First-principles data

1. cotunnite (lead dichloride) (space group Pnma), structure relaxed with r2SCAN+rVV10: r2SCAN with spin-orbit coupling calculated band gap 3.58 eV [measured: band gap = 4.86 eV (probably a direct gap, at an unstated temperature, from optical spectra, on microcrystals embedded in NaCl)]
2. Na<sub>2</sub>Se<sub>3</sub>Si (space group Cmc2<sub>1</sub>): phonons at Γ and the response to a field (r2SCAN) static permittivity, as AMSET was given it 7.0, polar phonon's effective energy 29 meV
3. AgNiPd<sub>6</sub> (space group P4/mmm), -0.5% [001] uniaxial strain: PBEsol+DMFT largest lasting moment of a d shell in the paramagnet 0.860 μB, largest instantaneous moment of a d shell 1.049 μB
4. C<sub>28</sub>H<sub>12</sub>F<sub>4</sub>N<sub>4</sub>O<sub>2</sub>S<sub>2</sub> (space group P-1): r2SCAN+rVV10 shifted to the HSE06 gap refractive index at long wavelengths 2.55, electronic permittivity 6.49, refractive index at 589 nm 1.66, birefringence at long wavelengths 1.130, birefringence at 589 nm 0.585, onset of direct absorption at 1 per μm 0.78 eV
5. non-crystalline Ga<sub>0.26</sub>Sb<sub>0.2</sub>Te<sub>0.54</sub>: r2SCAN+rVV10 (remark: a learned potential made the glass) harmonic heat capacity (500 K) 0.221 J/(g K), harmonic heat capacity (600 K) 0.222 J/(g K)
6. ZrGeO4 (space group I41/a), -0.75% biaxial strain in the (001) plane: HSE06 calculated band gap 5.90 eV
7. TiNb2AlC3 (space group R3m): PBEsol+DMFT largest lasting moment of a d shell in the paramagnet 0.159 μB, largest instantaneous moment of a d shell 1.697 μB, mass enhancement of the quasiparticles 1.114
8. C<sub>4</sub>H<sub>20</sub>N<sub>18</sub>O<sub>2</sub> (space group P-1): r2SCAN+rVV10 shifted to the HSE06 gap refractive index at long wavelengths 1.67, electronic permittivity 2.79, refractive index at 589 nm 1.69, birefringence at long wavelengths 0.307, birefringence at 589 nm 0.328, Abbe number 42
9. Mg3ZnO4 (space group Pm-3m): r2SCAN energy above hull 22 meV/atom, cohesive energy 4.86 eV/atom, density 4.46 g/cm³
10. Ba2FeGdO6 (space group Fm-3m, No. 225): r2SCAN+U quadrupole coupling size (Gd) 9.83 MHz, highest NQR line (Gd) 4.92 MHz, field gradient Vzz (Fe) -0.33 ×10²¹ V/m², field gradient's asymmetry (Fe) 0.00, field gradient Vzz (O) 9.83 ×10²¹ V/m², field gradient's asymmetry (O) 0.01
11. Cr<sub>2</sub>Ni<sub>9</sub>Rh (space group P4/mmm): r2SCAN magnetisation 1.08 T, spin polarisation at Fermi level 2 %
12. AgCl<sub>4</sub>CuRb<sub>2</sub> (space group Fddd): r2SCAN+rVV10 distance to the next valence band 0.00 eV